With PET-OMat-S+D3(BJ) (machine-learned potential), we obtain for a sheet of InSbSe2Te (remark: without LO-TO splitting) an ω_max(Γ) of 194 cm⁻¹.
Calculations on B6O (R-3m) with r2SCAN (remark: without LO-TO splitting) yield an ω_max(Γ) of 1152 cm⁻¹.
With WC, we obtain for zinc-blende AlAs (F-43m) (+1.5% uniaxial strain along [111]) a theoretical Eg^dir of 1.722 eV. In experiments on unstrained AlAs (F-43m), the smallest direct gap is 2.9 eV (300 K).
With r2SCAN, we obtain for the H_i defect in hexagonal Al4LaBa (P6/mmm) a binding energy of an extra hydrogen atom to the host lattice of 0.63 eV, a volume occupied by a single inserted H atom of -2.6 Å³ and a ΔM_tot of the cell on adding one H atom of 0.00 Bohr magnetons.
With HSE06, we obtain for orthorhombic ZrO2 (zirconia) (Pbcn) a theoretical minimum direct band gap of 5.97 eV. In experiments on ZrO2 (monoclinic, P21/c), the smallest direct gap is 5.3 eV (electron energy loss spectroscopy).
With HSE06, we obtain for orthorhombic Mg3SiSe4Br2 (Pnma) a theoretical minimum direct band gap of 3.76 eV.
Calculations on orthorhombic InO(OH) (indium oxyhydroxide) (Pmn2_1) with r2SCAN yield a r2SCAN-calculated ε_inf of 3.85.
With PBEsol, we obtain for tetragonal TcLaSi (P4/nmm) a net magnetic moment μ of 0.00 μB/atom.
Calculations on Al2PAs (P-4m2) with PBEsol on HSE06 bands+SOC yield a directionally averaged electron mobility at 300 K of 634.2 cm2/V·s, a 300 K electron mobility along the crystallographic c-axis of 842.3 cm2/V·s, an out-of-plane electron mobility at 300 K under in-plane strain of 842.3 cm2/V·s, an in-plane (ab) hole mobility at 300 K of 156.5 cm2/V·s and a μp (∥ strained plane, avg., 300 K) of 156.5 cm2/V·s.
With PBE, we obtain for tetragonal Ti2H3 (P-4m2) a volume of 8.4 Å³ per atom.
With r2SCAN, we obtain for LiCuF6 (R-3) a net magnetic moment μ of 0.00 μB/atom.
Calculations on CaAl2C2 (P-3m1) with LDA yield a hole conductivity effective mass (directional harmonic mean) of 0.486 m_0.
With r2SCAN, we obtain for monoclinic VO2 (vanadium dioxide) (P2_1/c) a maximum on-site magnetic moment of 0.80 Bohr magnetons, a magnetization of 0.35 T and an E(lowest non-FM order) − E(FM) of 17 meV per magnetic atom.
With r2SCAN, we obtain for CrO (P42/mmc) a maximum on-site magnetic moment of 2.77 Bohr magnetons, a magnetization of 0.00 T and an E(lowest non-FM order) − E(FM) of -315 meV per magnetic atom.
With PBEsol, we obtain for cubic zinc sulfide (under uniaxial strain of -1.5% in the [001] direction) a softest optical mode frequency at q = 0 (negative if unstable) of 280.3 cm⁻¹, an average lattice thermal conductivity at 300 K of 42.17 W m-1 K-1, a κL perpendicular to c at 300 K of 42.57 W m-1 K-1, a c-axis κ_lat at 300 K of 41.36 W m-1 K-1 and an average lattice thermal conductivity of the isotopically pure crystal at 300 K of 48.95 W m-1 K-1. As measured, unstrained ZnS (F-43m) has a thermal conductivity of 27 W/(m K) (300 K). As measured, unstrained ZnS (cubic, F-43m) has a thermal conductivity of 0.27 W/(cm K) (300 K). As measured, unstrained ZnS (zincblende, F-43m) has a thermal conductivity of 26.4 W/(m K) (273 K, mineral).
With r2SCAN+rVV10, we obtain for monoclinic AcOI2 (C2/m) a shear modulus G of 17 GPa and a Young's modulus (Y) of 40 GPa.
With r2SCAN, we obtain for CuAu-ordered GaP0.5As0.5 (-3% biaxial (001) strain at constant perpendicular cell length) a theoretical Eg^dir of 1.783 eV. In experiments on GaP0.5As0.5 (alloy, F-43m), the smallest direct gap is 2.04 eV (polycrystal, 1e+17 carriers per cm³, 300 K, electroreflectance).
Calculations on BaSiO3 (Amm2) with PBEsol yield a total (electronic + ionic) dielectric constant of 11.9. When BaSiO3 (P212121) is measured, the static permittivity is 11.1 (polycrystal, 92.4% dense, Hakki-Coleman resonator).
With r2SCAN, we obtain for monoclinic NbLaSe4 (C2/c) a mean first-shell distance at the Se site of 2.537 angstrom.
Calculations on triclinic BeP2O6 (beryllium metaphosphate) (P1) with r2SCAN+rVV10 yield a volume of 13.2 Å³ per atom. In experiments on BeP2O6 (P21/c), the volume is 11.51 Å³/atom (diffraction).
With r2SCAN+rVV10, we obtain for trigonal VSeI (P-3m1) a net magnetic moment μ of 0.00 μB/atom.
With r2SCAN+rVV10, we obtain for trigonal RhCoBa2N2 (P-3m1) a ρ of 5.25 g/cm^3, an energy relative to competing phases of 60 meV/atom and a crystal binding energy relative to isolated atoms of 4.68 eV/atom.
Calculations on the (100) surface of TlPb2F7 (C2/m) with r2SCAN+rVV10 yield a surface energy of 0.51 J/m^2.
Calculations on tetragonal ZnMg2 (I4/mmm) with r2SCAN yield a width of the photon-energy range with indefinite permittivity of 0.00 eV, a chroma √(a*² + b*²) of 0.00, a perceptual lightness L* of 95, a CIELAB red–green component of 0.00, a yellowness (b*) of 0.00 and a lowest plasma energy ħω_p over all polarisations of 8.37 eV.